Computed values

AlBi2Ga2P (#44)
functional: OFR2
remark: doubtful: it includes the strain energy of another functional's geometry
formation energy: -0.1 eV/atom

Ag2GeHgSSe3 (#8)
functional: PBEsol
formation energy: -0.2 eV/atom

LaPt2Sb2Sr (#164)
functional: HSE06
formation energy: -1.3 eV/atom

Ge10Li8Sm7 (#65)
functional: r2SCAN
formation energy: -0.8 eV/atom

HfNNbSi (#160)
functional: PBEsol
formation energy: -0.9 eV/atom

CSn (#115)
functional: optB86b-vdW
remark: doubtful: it includes the strain energy of another functional's geometry
formation energy: 1.1 eV/atom

F6GaPd (#2)
functional: r2SCAN
formation energy: -2.1 eV/atom

Co2Ag2Cu (I4mm)
functional: HSE06
remark: doubtful: it includes the strain energy of another functional's geometry
formation energy: 0.1 eV/atom

ScSBr (C2/m)
functional: BEEF-vdW
formation energy: -1.9 eV/atom

Ba2F2MnSe2 (#115)
functional: r2SCAN
formation energy: -2.8 eV/atom

BiClS (#156)
functional: PET-MAD-S 1.6+D3(BJ) (machine-learned potential)
formation energy: -0.8 eV/atom
experimental value: BiClS (Pnma): formation enthalpy = -207.5 kJ/mol (powder, 298 K, decomposition pressure measurements)

Ir4Sn4Sr3 (#217)
functional: r2SCAN
formation energy: -0.6 eV/atom

Al3PSb2 (Pmm2)
functional: LDA
remark: doubtful: it includes the strain energy of another functional's geometry
formation energy: -0.3 eV/atom

AgO6TaW (#46)
functional: r2SCAN+rVV10
formation energy: -2.2 eV/atom

BeBiCa2Sb (#36)
functional: PET-OMAD-S+D3(BJ) (machine-learned potential)
formation energy: -0.7 eV/atom

BrI2RbSr (#123)
functional: r2SCAN+rVV10
formation energy: -1.9 eV/atom